We ran DFT-PBE on In₂Ga₄AlP₇ [Imm2] and found that its calculated bandgap energy is 1.35 eV.

Experimentally, unstrained BN (β, F-43m) has a band gap of 6.27 eV (indirect). We ran PBE+D3(BJ) on BN [F4̄3m] (-1% uniaxial strain along [110]) and found that its calculated bandgap energy is 4.38 eV.

We ran DFT-r2SCAN on Sn₈P₇S [Fm3̄m] and found that its calculated bandgap energy is 0.00 eV.

We ran r2SCAN+rVV10 on Th₂N₂Te [I4/mmm] and found that its calculated bandgap energy is 1.98 eV.

Experiment gives Si0.5Ge0.5 (alloy, amorphous) an optical gap of 1.45 eV (film, hydrogenated a-Si,Ge:H, about 50 at.% Ge, glow discharge, Tauc plot). We ran DFT-PBEsol on SiGe [Pmma] (-1.5% biaxial strain in the (001) plane) (remark: doubtful: the gap is so narrow that the bands may be crossed or inverted) and found that its calculated bandgap energy is 0.09 eV.

When ordered SnTe₀.₂₅Se₀.₂₅S₁.₅ [C2] (1 + 1 superlattice) is calculated with GW (G0W0 from PBE), the calculated bandgap energy is 2.54 eV.

We ran r2SCAN+rVV10 on Rb₂ScSe₂F [P3̄m1] and found that its calculated bandgap energy is 1.79 eV.

Measurements on Zr2Ga (I4/mcm) find a band gap of 0 eV (C16, a metal, no gap). We ran DFT-r2SCAN on Zr₂Ga [I4/mcm] and found that its calculated bandgap energy is 0.00 eV.

We ran DFT-HSE06 on Sc₂Al₂CO₄ [R3m] and found that its calculated bandgap energy is 2.37 eV.

When Na2LiSb [P63/mmc] (start: r²SCAN) is calculated with GW (G0W0 from r2SCAN), the calculated bandgap energy is 1.83 eV.

We ran PBE+D3(BJ) on In2SeS [Cm] and found that its calculated bandgap energy is 0.51 eV.

When YInGeSiO₇ [P1] (+1% biaxial strain in the (001) plane) is calculated with DFT-PBE, the calculated bandgap energy is 3.03 eV.

We ran DFT (LDA) on GeSi2N4 [Pm] and found that its calculated bandgap energy is 3.81 eV.

When unstrained CaS (Fm-3m) is measured, the band gap is 4.41 eV. We ran GW (G0W0 from PBE) on rock-salt CaS (+1.2% uniaxial strain along [001]) and found that its calculated bandgap energy is 4.06 eV.

Experiment gives InAs0.50Sb0.50 (alloy, zinc blende, F-43m) a band gap of 0.11 eV (film, 5 K, magneto-infrared transmission). When In2AsSb [P-4m2] (-2.25% biaxial strain in the (100) plane) is calculated with DFT-r2SCAN, the calculated bandgap energy is 0.00 eV.

We ran r2SCAN+rVV10 on KMnO₂ [C2/m] and found that its calculated bandgap energy is 2.33 eV.